ordered BaAg2SnSe0.5S2.5Te [P1, triclinic]; WC (remark: doubtful: it includes the strain energy of another functional's geometry); E_f: -0.68 eV atom⁻¹
Be2TeO5 [C2/c]; DFT (r2SCAN); E_f: -1.86 eV atom⁻¹
EuHg7Zn8Se8S8 [R3m, rhombohedral]; HSEsol; E_f: -0.67 eV atom⁻¹
yttrium zirconium iridium silicide Y4ZrIr2Si [I4/mcm, tetragonal]; DFT (PBEsol); E_f: -0.68 eV atom⁻¹
Fe-Hf-Ga compound FeHf2Ga2 [P4/mbm, tetragonal]; rSCAN (remark: doubtful: it includes the strain energy of another functional's geometry); E_f: -0.41 eV atom⁻¹
Cu-Al-Sn compound Cu6AlSn [Pmm2, orthorhombic]; DFT (r2SCAN); E_f: -0.07 eV atom⁻¹
Hf4SnS10 [C2/m], sheet, 1 layer; r2SCAN+D3(BJ); E_f: -1.54 eV atom⁻¹
ordered Cu2Al0.5In0.5S3 [Cm, monoclinic]; PET-OMat-S (machine-learned potential); E_f: -0.51 eV atom⁻¹
Sc-Ru-Ga compound Sc2RuGa [P4/mmm, tetragonal]; DFT (r2SCAN); E_f: -0.66 eV atom⁻¹
SnV2O6 [C2/m]; DFT (r2SCAN); E_f: -2.29 eV atom⁻¹
HfSiTe [P4/nmm, tetragonal]; vdW-DF-cx; E_f: -0.76 eV atom⁻¹
orthorhombic KNbO3; r2SCAN+rVV10; E_f: -2.84 eV atom⁻¹ [measured: formation enthalpy = -1336 kJ/mol (orthorhombic perovskite, powder, 298 K, oxide melt solution calorimetry with thermochemical cycle)]
hexagonal Mn5Si3 [P63/mcm, hexagonal]; DFT (r2SCAN); E_f: -0.38 eV atom⁻¹ [measured: formation enthalpy = -48 kcal/mol, or -0.26 eV/atom (D88, 298 K)]
Sb2S2Te [R-3m]; PET-OMat-S+D3(BJ) (machine-learned potential); E_f: -0.21 eV atom⁻¹
CSi4 [Imm2]; hybrid DFT (HSE06) (remark: doubtful: it includes the strain energy of another functional's geometry); E_f: 0.18 eV atom⁻¹
La-Pd-Pt-Al compound La2Pd7PtAl6 [Pm, monoclinic]; WC (remark: doubtful: it includes the strain energy of another functional's geometry); E_f: -0.89 eV atom⁻¹